Calculated properties

compound & space group & system & functional & remark & calculated band-gap energy [eV] & measured \\
\hline
K2Ca6Si4O15 & P2/c & - & HSE & - & 6.66 & - \\
Pb2Si2CGe3 & Cm & - & LAK & - & 0.00 & - \\
Dy3NTe3 & P21/c & - & HSE & 4f levels left out & 1.72 & - \\
RhH2Cl6 & C2/c & - & HSE & - & 1.25 & - \\
cuspidine-type Ga2Gd4O9 & - & - & HSE & - & 5.23 & - \\
NiCo3Zr4Si4 & I-42m & (001) biaxial strain, ε = +1% & PBEsol+DMFT & - & 0.00 & - \\
ZrCeSr2O6 & P21/c & - & r²SCAN & - & 2.68 & - \\
Ga2Cu2YLa & P-3m1 & - & rev-vdW-DF2 & - & 0.00 & - \\
BaSnIr2O6 & R-3 & - & HSE & - & 2.98 & - \\
Al4RhCu3 & Im-3m & - & HSE & - & 0.00 & - \\
CsTa3O6(SeO3)2 & P-3m1 & on the r2SCAN structure & PBEsol-1/2 & - & 4.16 & - \\
In2S2Se & Immm & fixed Sc2S2Se cell & revM06 & - & 2.76 & - \\
AlAg2BaF8 & P-1 & - & HSE & - & 0.92 & - \\
SrBaSe2O6 & R-3 & - & SCAN+rVV10 & - & 4.64 & - \\
GdBN2 & R-3c & - & HSE & - & 3.41 & - \\
GaLa3C & Pm-3m & fixed Gd3GaC cell & r²SCAN & - & 0.00 & - \\
In2AgSn2 & P-3m1 & - & HSE & - & 0.00 & - \\
BeCdS2 & Pna21 & - & HSE & - & 3.61 & - \\
V2ZnTe2O10 & P-1 & - & r²SCAN & - & 2.17 & - \\
Ga3SmK3B12S12I & P6322 & - & AM05 & 4f levels left out & 2.49 & optical gap 2.35 eV (diffuse reflectance) \\
MgAlB4 & Immm & - & r²SCAN & - & 0.00 & MgAlB4 (phase not stated): band gap 0 eV (a metal, no gap) \\
PuSbO6H2 & P-1 & - & HSE & - & 2.46 & - \\
wolframite-type GaTaO4 & P2/c & -1.2% biaxial strain in the (001) plane & GW (G0W0 from HSE06) & - & 5.81 & unstrained GaTaO4 (P2/c): band gap 4.61 eV (powder, diffuse reflectance) \\
GaCl2 & Pnna & - & HSE & - & 4.55 & - \\
Al6NP4As & P3m1 & P = 4 GPa & r²SCAN & - & 0.72 & - \\
FeSeS & P213 & - & HSE & - & 1.84 & - \\
RbTlI2 & R-3m & - & N12-SX & - & 3.89 & - \\
SnF3 & C2/c & - & HSE & - & 4.95 & - \\
MnRbS2 & I-4m2 & fixed RbMnSe2 cell & LDA & - & 0.00 & - \\
Mg3ZnTe4 & P-43m & - & HSE & - & 2.82 & - \\
Cu2MgSiS3Se & Cm & - & optB88-vdW & - & 1.70 & - \\
K2Ag3In & Pmma & - & r²SCAN & - & 0.00 & - \\